First-principles data

| Formula | Space group | Functional | Remark | Result | experiment |
|---|---|---|---|---|---|
| orthorhombic Y<sub>2</sub>FeRuC<sub>2</sub> (yttrium iron ruthenium carbide) | Pmmm, no. 47 | r²SCAN | - | largest atomic moment 1.92 μB; magnetisation 0.00 T; size of the spin polarisation at Fermi level 0.00 %; lead of parallel spins over the best other order -99 meV per magnetic atom | - |
| hexagonal HfCo<sub>2</sub>Bi intermetallic | P6<sub>3</sub>/mmc, no. 194 | r2SCAN+rVV10 | - | largest atomic moment 1.44 μB; magnetisation 0.45 T; size of the spin polarisation at Fermi level 48 %; lead of parallel spins over the best other order 63 meV per magnetic atom | - |
| hexagonal La<sub>3</sub>Tm intermetallic | P6<sub>3</sub>/mmc, no. 194 | r²SCAN | 4f moments left out; the magnetic order is undecided | largest atomic moment 0.11 μB; magnetisation 0.05 T; size of the spin polarisation at Fermi level 0.00 %; lead of parallel spins over the best other order 2 meV per magnetic atom | - |
| Er-Fe-Al compound ErFe₈Al₄ | I4/mmm | r²SCAN | 4f moments left out | largest atomic moment 2.83 μB; magnetisation 1.22 T; size of the spin polarisation at Fermi level 27 %; lead of parallel spins over the best other order 86 meV per magnetic atom | - |
| BaCr5Fe3 | P-3m1 | r²SCAN | - | largest atomic moment 2.95 μB; magnetisation 0.00 T; size of the spin polarisation at Fermi level 0.00 % | - |
| orthorhombic VWO<sub>4</sub> (vanadium tungsten oxide) | Pbcn, no. 60 | r2SCAN+U+rVV10 | - | largest atomic moment 1.54 μB; magnetisation 0.55 T; size of the spin polarisation at Fermi level 100 %; lead of parallel spins over the best other order 8 meV per magnetic atom | - |
| orthorhombic SrScCoRuAg | Pmc2<sub>1</sub>, no. 26 | r²SCAN | - | largest atomic moment 1.75 μB; magnetisation 0.00 T; size of the spin polarisation at Fermi level 0.00 %; lead of parallel spins over the best other order -31 meV per magnetic atom | - |
| hexagonal Cr<sub>3</sub>Fe<sub>3</sub>Si<sub>2</sub>B | P-62m, no. 189 | r²SCAN | - | largest atomic moment 2.07 μB; magnetisation 0.00 T; size of the spin polarisation at Fermi level 0.00 %; lead of parallel spins over the best other order -64 meV per magnetic atom | - |
| Ce-Fe-Ga compound CeFe₆Ga₆ | Immm | r²SCAN | - | largest atomic moment 2.66 μB; magnetisation 0.84 T; size of the spin polarisation at Fermi level 4 % | - |
| triclinic Cu<sub>15</sub>O<sub>14</sub>(O<sub>2</sub>) | P-1, no. 2 | r2SCAN+U+rVV10 | - | largest atomic moment 0.65 μB; magnetisation 0.00 T; lead of parallel spins over the best other order -56 meV per magnetic atom | - |
| trigonal Mn<sub>2</sub>Rh<sub>3</sub>Bi intermetallic | P-3m1, no. 164 | r²SCAN | - | largest atomic moment 4.07 μB; magnetisation 1.24 T; size of the spin polarisation at Fermi level 86 %; lead of parallel spins over the best other order 75 meV per magnetic atom | - |
| monoclinic Co<sub>2</sub>UN<sub>2</sub> (cobalt uranium nitride) | P2<sub>1</sub>/c, no. 14 | r²SCAN | the magnetic order is undecided | largest atomic moment 1.97 μB; magnetisation 0.70 T; size of the spin polarisation at Fermi level 60 %; lead of parallel spins over the best other order 0.0 meV per magnetic atom | - |
| triclinic YTiO<sub>3</sub> (yttrium titanium oxide) | P-1, no. 2 | r2SCAN+U | - | largest atomic moment 0.68 μB; magnetisation 0.00 T; lead of parallel spins over the best other order -17 meV per magnetic atom | YTiO3 (Pnma): ordered moment = 0.77 μB (powder, for Ti, low temperature, neutron diffraction); YTiO3 (orthorhombic GdFeO3-type perovskite, Pnma): saturation moment per atom = 0.168 μB (single crystal, 5 K, SQUID magnetometry) |
| MnIr3 | Pm-3m | r²SCAN | - | largest atomic moment 3.41 μB; magnetisation 0.00 T; size of the spin polarisation at Fermi level 0.00 %; lead of parallel spins over the best other order -40 meV per magnetic atom | - |
| MnFeIn2O6 | Pmmn | r2SCAN+U | - | largest atomic moment 3.83 μB; magnetisation 0.00 T; lead of parallel spins over the best other order -145 meV per magnetic atom | - |
| monoclinic Cu<sub>4</sub>Al<sub>7</sub>SbO<sub>16</sub> | P2/m, no. 10 | PBE0 | the magnetic order is undecided | largest atomic moment 0.74 μB; magnetisation 0.08 T; lead of parallel spins over the best other order 0.0 meV per magnetic atom | - |
| trigonal Fe<sub>3</sub>GaO<sub>6</sub> (iron gallium oxide) | P3, no. 143 | HSE | - | largest atomic moment 3.97 μB; magnetisation 0.20 T; lead of parallel spins over the best other order -196 meV per magnetic atom | - |
| iron cobalt germanide FeCoGe₂ | R3m | r²SCAN | the magnetic order is undecided | largest atomic moment 3.03 μB; magnetisation 0.74 T; size of the spin polarisation at Fermi level 22 %; lead of parallel spins over the best other order 0.0 meV per magnetic atom | - |
| triclinic SrLa<sub>7</sub>Ti<sub>8</sub>Sb<sub>8</sub>O<sub>48</sub> | P1, no. 1 | HSE | the magnetic order is undecided | largest atomic moment 0.79 μB; magnetisation 0.01 T | - |
| hexagonal ordered Hf<sub>0.5</sub>Ti<sub>0.5</sub>CrGe | P-62m, no. 189 | r²SCAN | - | largest atomic moment 2.41 μB; magnetisation 0.46 T; size of the spin polarisation at Fermi level 18 %; lead of parallel spins over the best other order 92 meV per magnetic atom | - |
| hexagonal Li<sub>3</sub>V<sub>2</sub>Sb<sub>4</sub> (lithium vanadium antimonide) | P6<sub>3</sub>/mmc, no. 194 | r²SCAN | - | largest atomic moment 1.81 μB; magnetisation 0.00 T; size of the spin polarisation at Fermi level 0.00 %; lead of parallel spins over the best other order -70 meV per magnetic atom | - |
| V3Te2Se | C2/m | r2SCAN+rVV10 | - | largest atomic moment 2.47 μB; magnetisation 0.00 T; lead of parallel spins over the best other order -187 meV per magnetic atom | - |
| orthorhombic Ti<sub>2</sub>Cr<sub>4</sub>Si<sub>5</sub> (titanium chromium silicide) | Ibam, no. 72 | r²SCAN | - | largest atomic moment 1.24 μB; magnetisation 0.00 T; size of the spin polarisation at Fermi level 0.00 %; lead of parallel spins over the best other order -23 meV per magnetic atom | - |
| trigonal Sr<sub>2</sub>MgMn<sub>2</sub>P<sub>2</sub>O<sub>2</sub> | P-3m1, no. 164 | r²SCAN | - | largest atomic moment 3.88 μB; magnetisation 0.00 T; lead of parallel spins over the best other order -173 meV per magnetic atom | - |